Simulation summary

- ilmenite NaBiO$_{3}$ (R$\bar{3}$): DD-r2SCANH with spin-orbit coupling calculated energy gap 3.59 eV [measured: band gap = 2.6 eV]
- Nb2Cr2C3 (R-3m): DFT (r2SCAN) incompressibility 192 GPa
- tetragonal La$_{5}$AgZn$_{4}$ (001) surface (P4/mmm), outermost layer a half layer of Ag, subsurface La: DFT (r2SCAN) mean of the two principal surface stresses (tension positive) 0.7 N/m
- Ti4IrZn3 (Pmmm): DFT-PBEsol volume 14.7 Å3/atom
- trigonal UFr₂Cl₆ (No. 164): r2SCAN+U shifted to the HSE06 gap RI at 589 nm (polarization ⊥ c) 1.75, refractive index at 589 nm for light polarized along c 1.73
- cubic CoS$_{2}$ (Pa$\bar{3}$), j: 0.44, double counting: fixed, bands: r2scan, kelvin: 600: r2SCAN+DMFT at 600 K with J = 0.44 eV and a fixed double counting, paramagnetic paramagnetic DMFT band gap 0.0 eV, largest long-lived local moment along one axis in paramagnetic DMFT 0.55 Bohr magnetons, largest instantaneous local magnetic moment along one axis from DMFT 1.34 Bohr magnetons [measured: CoS2 (Pa-3): band gap = 0 eV (a metal, no gap)]
- alpha-CuMoO$_{4}$ (P$\bar{1}$): DFT (r2SCAN) stiffness coefficient c$_{11}$ 153 GPa, stiffness coefficient c$_{12}$ 59.3 GPa, stiffness coefficient c$_{13}$ 46.3 GPa, stiffness coefficient c$_{22}$ 74.8 GPa, stiffness coefficient c$_{23}$ 32.1 GPa, stiffness coefficient c$_{33}$ 60.0 GPa
- tetragonal TiCu$_{2}$Ag (P4mm): MACE-MPA-0 (machine-learned potential) (remark: without LO-TO splitting) top zone-centre optical mode 214 cm^-1
- monoclinic Mo$_{3}$Al$_{2}$Si$_{4}$ (C2): DFT (r2SCAN) density of states N(E) averaged over approximately E$_{F}$ ± 0.2 eV 0.467 states/eV per atom
- orthorhombic Rb$_{3}$PO$_{4}$ (010) surface (Pnma), outermost layer Rb, subsurface O: DFT (r2SCAN) surface energy σ 0.40 J/m2
- orthorhombic Ga$_{3}$BO$_{6}$ (Pnma): hybrid DFT (HSE06) calculated energy gap 4.99 eV
- cubic TaMn$_{4}$Os (F$\bar{4}$3m): DFT (r2SCAN) (remark: without LO-TO splitting) top zone-centre optical mode 284 cm^-1
- Cd2BeSSe2 (P3m1): r2SCAN+rVV10 volume 23.3 Å3/atom
- ScInN (P3m1): DFT (r2SCAN) volume 15.6 Å3/atom
- triclinic C$_{10}$H$_{8}$Cl$_{2}$O$_{4}$ (P$\bar{1}$): r2SCAN+rVV10 electron effective mass m$_{e}$* at 13° to [110] 4.5 m_0, electron effective mass m$_{e}$* at 9° to [1$\bar{1}$0] 32 m_0
- SrYRu2Si2 (P4mm): DFT (r2SCAN) unscreened free-carrier plasma energy ħω_p 2.67 eV, minimum Drude plasma frequency over polarization directions 2.56 eV, lowest plasmon energy 1.79 eV, photon-energy span of the clear window above the plasmon 0.00 eV, solar absorptance of an opaque sample 53 %, VLT (10 nm film) 35 %